When LaZnAl<sub>2</sub>Si in Fmm2 is calculated with vdW-DF2, the average volume per atom is 21 Å^3/atom.
When KCrHfS<sub>4</sub> in P2/m is calculated with r2SCAN, the spacing between the uppermost valence band and the next one of like spin is 0.15 eV.
We ran r2SCAN + SOC on electrons in LaTe<sub>3</sub> in Cmcm (remark: The undoped crystal's own electrons and holes change the coefficient by 10 μV/K or more up to 10²¹ per cm³ at 300 K, up to 10²¹ at 600 K and up to 10²¹ at 900 K, and the second set's often at heavier doping and lower temperature too. Those values hang on the overlap, and on giving electrons and holes the same relaxation time. r2SCAN can close a real gap. HSE06 gives these bands no gap) and found that its Seebeck coefficient at 300 K and a carrier concentration of 1e+18 cm⁻³ is -2 uV/K and its Seebeck coefficient at 300 K and a carrier concentration of 1e+19 cm⁻³ is -2 uV/K.
When SrPdSn<sub>3</sub> in I4mm is calculated with AM05, the average volume per atom is 26 Å^3/atom. In the lab, it shows a volume of 25.77 Å³/atom (diffraction).
When MgRuSn4 in I4/mcm is calculated with r2SCAN, the a-axis plasma energy is 1.7 eV and the Drude plasma energy ħω_p in the c direction is 3.5 eV.
When CrAl<sub>3</sub> in I4/mmm is calculated with r2SCAN, the average Bader volume of Cr is 15.4 Å³ and the average Bader volume of Al is 14.4 Å³.
When SiTe<sub>2</sub> in I-42d is calculated with r2SCAN and r2SCAN+rVV10, the largest linear electro-optic coefficient is 6.42 pm/V, the maximum n³r is 149 pm/V and the largest n³r divided by the dielectric constant along the field is 14.9 pm/V.
When Ag<sub>2</sub>MnBr<sub>6</sub> in Pnnm is calculated with r2SCAN+U+rVV10, the first-neighbor distance r(Mn–Br) is 2.64 Å and the first-neighbor distance r(Ag–Br) is 2.71 Å.
When Ca3Ni2P3 in Cmcm is calculated with r2SCAN, the average interband contribution to Im(ε) in the 800–2500 nm range is 12.
We ran r2SCAN+rVV10 on TiTaBi in P4/nmm and found that its 3d-projected local density of states at the Fermi level per eV per titanium atom is 1.22, its 5d-projected local density of states at the Fermi level per eV per tantalum atom is 0.62, its 6s-projected local density of states at the Fermi level per eV per bismuth atom is 0.028 and its 6p-projected local density of states at the Fermi level per eV per bismuth atom is 0.35.
We ran r2SCAN on Cu<sub>2</sub>ScO<sub>4</sub> in C2/c (at a temperature of 600 K) and found that its lattice contribution to the thermal conductivity along a within one grain of size 100 nm is 5.3 W m⁻¹ K⁻¹, its lattice thermal conductivity along the b axis within a single 100 nm grain is 4.7 W m⁻¹ K⁻¹ and its phonon thermal conductivity in the c direction inside one 100 nm grain is 5.4 W m⁻¹ K⁻¹.
We ran r2SCAN on the (001) surface of DyZn2 in Imma (ending in 2 Zn over Dy) and found that its vacuum work function is 4.1 eV.